Simulation summary

We ran r2SCAN+rVV10 on monoclinic Na2TbAcSe4 (P2/m) and found that its hole mass (normal to the bc plane) is 0.80 m_e, its hole mass (along c) is 1.9 m_e and its hole mass (along b) is 2.1 m_e. We ran HISS on trigonal Hf2Zr2O (P-3m1) and found that its lowest optical phonon at the zone centre (negative if imaginary) is 70.09 cm⁻¹. When orthorhombic BaPt2Ge (Pnma) is calculated with r2SCAN, the interband ε2 (0.5 eV) is 18, the interband ε2 (0.75 eV) is 34, the interband ε2 (1 eV) is 36, the interband ε2 (1.25 eV) is 24, the interband ε2 (1.5 eV) is 24 and the interband ε2 (2 eV) is 22. When F substituting for O in strontianite (SrCO3) (4c site (0.1, 0.25, 0.59)) is calculated with DD-RSH-CAM (remark: further charges may be stable), the transition level above valence band (+1/-1) is 5.45 eV and the transition level below conduction band (+1/-1) is 3.97 eV. We ran r2SCAN on tetragonal NbRu2Pt (P4/mmm) and found that its states at the Fermi level per eV per atom of its element (Nb 4d) is 0.34, its states at the Fermi level per eV per atom of its element (Ru 4d) is 0.91 and its states at the Fermi level per eV per atom of its element (Pt 5d) is 0.26. We ran r2SCAN on tetragonal SrZnAsF (P4/nmm) and found that its vibrational free energy (50 K) is 30 meV/atom, its vibrational free energy (100 K) is 26 meV/atom, its vibrational free energy (200 K) is 7 meV/atom, its vibrational free energy (298 K) is -24 meV/atom, its vibrational free energy (600 K) is -159 meV/atom and its vibrational free energy (1000 K) is -399 meV/atom. When the (111) facet of cubic Sc6In2N (Fm-3m) is calculated with r2SCAN, the surface energy is 1.17 J/m². When trigonal TlMgSbCl6 (P312) is calculated with r2SCAN+rVV10 shifted to the HSE06 gap, the onset of direct absorption at 1 per μm is 3.95 eV, the theoretical onset above band gap is 0.10 eV, the onset of direct absorption at 10 per μm is 4.10 eV, the direct absorption at 589 nm is 0.00 per μm and the efficiency of an ideal solar cell 0.5 μm thick by direct absorption is 0.0 %. We ran r2SCAN+rVV10 on orthorhombic Bi3GaS6 (Cmc21) (remark: without LO-TO splitting) and found that its top optical phonon is 360 cm⁻¹. When the Cd self-interstitial in monoclinic ordered Cd0.5Zn0.5Te (Cm) is calculated with r2SCAN+rVV10 with HSE06 band edges, the transition level above valence band (+2/+1) is 1.06 eV, the transition level below conduction band (+2/+1) is 0.77 eV, the transition level above valence band (+1/0) is 1.29 eV and the transition level below conduction band (+1/0) is 0.54 eV. In experiments on Bi4Ti3O12 (phase not stated), the density is 7.85 g/cm³ (298 K, orthorhombic crystals). We ran r2SCAN on monoclinic Bi4Ti3O12 (C2/m) and found that its shear modulus is 43.4 GPa, its Young's modulus is 112 GPa, its Poisson ratio is 0.29, its density is 7.91 g/cm³, its hydrostatic bulk modulus is 79.2 GPa and its universal anisotropy index is 4.8. Experiment gives ZnSb (Pbca) a formation enthalpy of -0.0985 eV/atom (rhombic, 298 K). When orthorhombic ZnSb (Pbca) is calculated with OFR2, the energy of formation is -0.05 eV per atom. We ran PBE0 on Al substituting for Zr paired with Ta substituting for Hf in ordered Hf0.5Zr0.5O2 (Pc) (ordered alloy structure) (remark: the host may rearrange around Al_Zr–Ta_Hf(+2)) and found that its transition level above valence band (+2/+1) is 0.80 eV. When orthorhombic SrPbTi2O6 (Pmm2) is calculated with N12 (remark: doubtful), the hole mass (harmonic mean over directions) is 1.508 m_e. We ran r2SCAN on tetragonal Ca2Ni6P5 (I4/mmm) and found that its field gradient Vzz (Ca) is -0.46 ×10²¹ V/m², its field gradient's asymmetry (Ca) is 0.00, its quadrupole coupling size (Ca) is 0.450 MHz and its highest NQR line (Ca) is 0.096 MHz. We ran r2SCAN on MnPt6Zn (P4/mmm) and found that its states at the Fermi level per eV per atom of its element (Mn 3d) is 0.21, its states at the Fermi level per eV per atom of its element (Pt 5d) is 0.82 and its states at the Fermi level per eV per atom of its element (Zn 3d) is 0.009. When orthorhombic NbPd4Pt (Cmmm) is calculated with r2SCAN, the energy of formation is -0.41 eV per atom. We ran r2SCAN on cubic GdRh3C (Pm-3m) (remark: doubtful: it includes the strain energy of another functional's geometry) and found that its energy of formation is -0.52 eV per atom. In the lab, Mn3(BO3)2 (Pnnm) shows a volume of 10.35 Å³/atom (diffraction). When Mn3(BO3)2 (Pnnm) is calculated with r2SCAN+U, the volume is 10.5 Å³ per atom. When orthorhombic IrPdGe2 (Pmc21) is calculated with r2SCAN, the resistivity times mean free path along worst axis is 52.9 ×10⁻¹⁶ Ω m². When monoclinic Y4CuTe2Se (P2/m) is calculated with r2SCAN+rVV10, the plasma frequency is 2.59 eV, the rms Fermi velocity is 3.27 ×10⁵ m/s, the resistivity times mean free path is 26.5 ×10⁻¹⁶ Ω m², the lowest plasma frequency is 2.21 eV, the highest plasma frequency is 2.82 eV and the resistivity times mean free path along best axis is 22.7 ×10⁻¹⁶ Ω m². We ran HSE06 on triclinic Ba2SeS6 (P-1) and found that its theoretical least direct gap is 2.10 eV and its theoretical band gap with spin-orbit coupling is 2.00 eV. When tetragonal MoAl (P4/nmm) is calculated with PBEsol, the resistivity from phonons at 300 K (in the basal plane) is 12.59 μΩ cm, the resistivity from phonons at 300 K (along c) is 27.43 μΩ cm, the electron-phonon coupling constant λ is 0.312 and the electrons' mean free path at 300 K is 8.913 nm. When orthorhombic Sr5P4 (Cmce) is calculated with r2SCAN+rVV10, the mean phonon frequency (Sr) is 113 cm-1 and the mean phonon frequency (P) is 209 cm-1. We ran r2SCAN on Mg4NiAg (P4/mmm) and found that its unscreened plasma energy of free electrons is 6.68 eV, its least unscreened plasma energy over polarisations is 6.53 eV, its lowest plasmon is 11.02 eV, its plasmonic quality −ε1/ε2 at 633 nm is 0.32, its sunlight absorbed by an opaque piece is 27 % and its daylight through a 10 nm film is 18 %. When tetragonal PbAu2S4 (I41/a) is calculated with r2SCAN, the mean Bader basin volume (Pb) is 23.3 Å³, the mean Bader basin volume (Au) is 20.4 Å³ and the mean Bader basin volume (S) is 23.1 Å³. When orthorhombic BaLaBiO4 (Imma) is calculated with r2SCAN, the energy above hull is 111 meV/atom, the cohesive energy is 5.35 eV/atom, the density is 6.51 g/cm³ and the formation energy with spin-orbit coupling is -2.479 eV/atom. We ran r2SCAN on cubic CaLa3Ru (Pm-3m) and found that its elastic constant (C11) is 62.1 GPa, its elastic constant (C12) is 27.9 GPa and its elastic constant (C44) is 16.2 GPa. When orthorhombic BaSrAl4O8 (Imm2) (300 K) is calculated with r2SCAN, the frequency below which heat is carried in 100 nm grains (50%) is 112 cm-1 and the frequency below which heat is carried in 100 nm grains (90%) is 426 cm-1. When Sc6SiGeC2 (Fm-3m) (+1.6% biaxial strain in the (001) plane, other dimensions held) is calculated with HSE06, the theoretical band gap is 0.00 eV. When rhombohedral CaMgAsCl (R-3m) is calculated with r2SCAN+rVV10, the energy above hull is 20 meV/atom, the cohesive energy is 3.84 eV/atom and the density is 2.98 g/cm³. We ran PBEsol on Cs2CeCl6 (Fm-3m) (remark: without LO-TO splitting) and found that its top optical phonon is 285 cm⁻¹.